DFT results

crystal & space group & functional & cell volume per atom [Å3/atom] & experiment \\
\hline
Th2Se5 & No. 60 & HSE06+D3 & 23.3 & volume 24.07 Å³/atom (diffraction) \\